r2SCAN meta-GGA predicts that hexagonal Sc₇N (No. 194) has an average volume per atom of 21 Å3/atom. r2SCAN+rVV10 predicts that monoclinic InSbBr₆ (No. 5) has an average volume per atom of 32 Å3/atom. r2SCAN meta-GGA predicts that La2Rh5Si2 (P4/mmm) has an average volume per atom of 18 Å3/atom. SevenNet-0 (machine-learned potential) predicts that epsilon-TiO has an average volume per atom of 11 Å3/atom. When TiO (Fm-3m) is measured, the volume is 9.11 Å³/atom (diffraction). r2SCAN+rVV10 predicts that Cs4CaSn3Br12 (Im-3m) has an average volume per atom of 38 Å3/atom. DFT (PBEsol) gives In2GaAlP4 (I-42m) an average volume per atom of 23 Å3/atom. r2SCAN meta-GGA predicts that rhombohedral ordered Cd₀.₄Hg₀.₆S (No. 160) (-2.4% strain applied along the [1-100] axis) has an average volume per atom of 26 Å3/atom. r2SCAN meta-GGA predicts that monoclinic Er₂TbSmN₄ (No. 10) has an average volume per atom of 15 Å3/atom. vdW-DF-cx predicts that tetragonal InBSb₂ (No. 115) (-2% strain applied along the [100] axis) has an average volume per atom of 26 Å3/atom. DFT (PBEsol) gives tetragonal Zn₅Au₂Pd (No. 139) an average volume per atom of 15 Å3/atom. PET-OMAD-S (machine-learned potential) predicts that tetragonal CdPd₆Sb (No. 123) has an average volume per atom of 16 Å3/atom. r2SCAN meta-GGA predicts that rhombohedral Co₉NbTi₂ (No. 166) has an average volume per atom of 12 Å3/atom. DFT (PBEsol) gives CaPbSn2Te4 (Imma) (Imma order with 62% unlike pairs) an average volume per atom of 32 Å3/atom. r2SCAN meta-GGA gives tetragonal ZnRh₄Ca₂As₃ (No. 115) an average volume per atom of 18 Å3/atom. r2SCAN meta-GGA predicts that tetragonal VCu₂NaTe₄ (No. 111) has an average volume per atom of 33 Å3/atom. PET-OMAD-S (machine-learned potential) predicts that monoclinic AsNO (No. 9) has an average volume per atom of 15 Å3/atom. r2SCAN+rVV10 gives Cs2NpO2Br4 (C2/m) an average volume per atom of 32 Å3/atom. r2SCAN meta-GGA predicts that HgCr5Se8 (C2/m) has an average volume per atom of 22 Å3/atom. r2SCAN meta-GGA gives Cu5Si3 (I4/mmm) an average volume per atom of 12 Å3/atom. DFT-LDA predicts that rhombohedral NbRbO₃ (No. 160) has an average volume per atom of 13 Å3/atom. Experiment gives NbRbO3 (P-1) a volume of 17.24 Å³/atom (diffraction). HSE06 hybrid DFT gives tetragonal SrCsP (No. 129) an average volume per atom of 39 Å3/atom. HSE06 hybrid DFT gives tetragonal TiRb₂BrCl₅ (No. 107) an average volume per atom of 30 Å3/atom. r2SCAN meta-GGA gives cubic Rh₇Hf₄Ge₆ (No. 229) an average volume per atom of 16 Å3/atom. r2SCAN meta-GGA gives tetragonal CdPb₂SSe₂ (No. 107) an average volume per atom of 27 Å3/atom.